RuNiPt6 (I4/mmm) by GGA-PBEsol => volume 14.3 Å³/atom
PdAuIn2 (P4/mmm) by SevenNet-l3i5 (machine-learned potential) (remark: doubtful: it relaxed to a cell whose proportions differ from the given one's by over 8%) => volume 19.4 Å³/atom
Ba2AgCuTe2F2 (P-4m2) by r²SCAN => volume 24.1 Å³/atom
NbV5 (P-3m1), +2% uniaxial strain along [0001] by GGA-PBEsol => volume 13.8 Å³/atom
rutile TiO2 by B3LYP => volume 10.5 Å³/atom [experiment: volume = 10.39 Å³/atom (300 K, diffraction)]
LiSrRhF6 (P312) by r²SCAN => volume 13.8 Å³/atom
Zr2VB4 (Immm) by GGA-PBEsol => volume 10.8 Å³/atom
Ag2CdSnSTe3 (Cm) by HSE12s => volume 31.5 Å³/atom
Rh4Co5Ni (P-6m2), uniaxial strain ∥ [11-20]: +1% by PET-OMat-S (machine-learned potential) => volume 12.4 Å³/atom
AcPuN3 (C2/m) by r²SCAN => volume 15.6 Å³/atom
RbMgTiF6 (Imma) by r²SCAN+U => volume 15.4 Å³/atom
Ca3SeTe2 (P-3m1) by MS0 => volume 30.8 Å³/atom
Sr5AlI5 (C2/m) by r²SCAN+rVV10 => volume 42.6 Å³/atom
ZrAuB (Cmcm) by r²SCAN => volume 14.4 Å³/atom
Au5CdSi (Cm) by r²SCAN => volume 18.0 Å³/atom
In5AlN4P2 (P3m1) by GGA-PBEsol => volume 17.5 Å³/atom
Li4Bi3 (Pmmm) by vdW-DF3-opt2 => volume 22.4 Å³/atom
Rb3K3TeS2Se3 (R3), uniaxial strain ∥ [1-100]: +0.75% by PET-OMat-S (machine-learned potential) => volume 38.5 Å³/atom
Hg2STe (R3m) by rev-vdW-DF2 => volume 31.7 Å³/atom
Na2SnBrI3 (I4mm) by N12 => volume 43.3 Å³/atom
CoSiF6 (R-3) by r²SCAN+U => volume 11.1 Å³/atom
Cd4HgSeTe4 (I-4m2) by GGA-PBEsol => volume 33.0 Å³/atom
Co4GaS8 (F-43m) by r²SCAN => volume 16.6 Å³/atom
InGa3As2Sb2 (Cm) by r²SCAN => volume 27.2 Å³/atom
Lu0.7In1.3Si2O7 (C2/m), configurationally random alloy by r²SCAN => volume 12.2 Å³/atom
PtFe6Ni7 (P4/mmm), under 4.5 GPa pressure by r²SCAN => volume 11.3 Å³/atom
Co2ZnGe2 (Pmma) by r²SCAN => volume 13.1 Å³/atom
MnZnF4 (P1) by r²SCAN (remark: not the ground state) => volume 12.1 Å³/atom
TlAlPAs (Cc) by HSE => volume 24.8 Å³/atom
O1-NiO2 (P-3m1) by r²SCAN+U+rVV10 => volume 9.6 Å³/atom
Pb3Sn2Se5 (Immm) by GGA-PBEsol => volume 27.6 Å³/atom
SrAgGa2 (Cmcm) by r²SCAN => volume 22.0 Å³/atom